| Compound | Space group | System | Method | Average volume per atom [Å^3/atom] | experimental value |
|---|---|---|---|---|---|
| Rh3CuIn4 | I4/mmm | - | DFT-r2SCAN | 17 | - |
| Pd₂Sn₄Sb | R-3m | - | DFT-r2SCAN | 24 | - |
| NiPtO3 | P21/c | - | r2SCAN+U | 10 | - |
| GaSe | F-43m | - | r2SCAN-L | 29 | GaSe (P63/mmc): volume 24.24 Å³/atom (diffraction) |
| ordered AlAs₀.₈Sb₀.₂ | I-4 | under uniaxial strain of +0.8% in the [001] direction | GFN1-xTB (tight binding) | 22 | - |
| VRh | Cmmm | - | DFT-r2SCAN | 14 | VRh (P4/mmm): volume 13.58 Å³/atom (diffraction) |
| La₂Pd₆P | R-3m | - | MACE-MPA-0 (machine-learned potential) | 19 | - |
| Cs2Cd2Se2S | C2/m | - | r2SCAN+rVV10 | 33 | - |
| PbZnO₂ | Pnma | at p = 8 GPa | DFT-r2SCAN | 14 | - |
| MgAu₂Sb | P4/mmm | - | DFT-r2SCAN | 20 | - |
| cubic perovskite SrFeO₃ | Pm-3m | - | DFT-PBEsol | 11 | - |
| C₂Si₃ | Imma | - | GFN1-xTB (tight binding) | 13 | - |
| layered perovskite KLaTiO₄ | - | - | DFT-r2SCAN | 14 | volume 14.20 Å³/atom (298 K, diffraction) |
| SiC₃ | P31m | - | GFN1-xTB (tight binding) | 8 | - |
| TiVGa₂ | P4/mmm | - | DFT-r2SCAN | 15 | - |
| Ga₃Al₃P₂Sb₄ | P3m1 | - | optPBE-vdW | 27 | - |
| BaMnO2At | Cmcm | - | r2SCAN+U+rVV10 | 24 | - |
| Nb3Sb(PO4)6 | R3 | - | DFT-r2SCAN | 14 | - |
| CuAuSn | R-3m | - | PET-MAD-S 1.6 (machine-learned potential) | 19 | - |
| CaIr₂Pb₇ | I4/mmm | - | DFT-PBEsol | 26 | - |
| LiCuNpS₃ | Cmcm | - | DFT-r2SCAN | 20 | - |
| Na₂CeNiF₈ | P-1 | - | r2SCAN+U | 13 | - |
| Sr₄Cu₂Au₅ | P2/m | - | DFT-r2SCAN | 25 | - |
| Sc₃AuSi₃ | C2/m | - | DFT-r2SCAN | 18 | - |
| TaZrMo₂P₄ | Amm2 | - | DFT-HSE06 | 15 | - |
| MgPb2SnSe4 | C2/m | at 2 GPa | DFT-HSE06 | 26 | - |
| CaSi₂O₅ | P-1 | - | DFT-r2SCAN | 10 | CaSi2O5 (C2/c): volume 10.00 Å³/atom (diffraction) |
| ordered CaCuAs₀.₅P₀.₅ | P-6m2 | - | DFT-r2SCAN | 19 | - |
| Hf₂TiSe₆ | C2/m | under uniaxial strain of +1% in the [010] direction | r2SCAN+D3(BJ) | 24 | - |
| Pb₄Sn₂Sb₂O₁₃ | Imm2 | - | DFT-r2SCAN | 14 | - |
| Ti₅TaC₆ | C2/m | - | DFT-r2SCAN | 10 | - |
| C₁₄H₁₄F₂N₂OZn | P-1 | - | r2SCAN+D3(BJ)-ATM | 9 | - |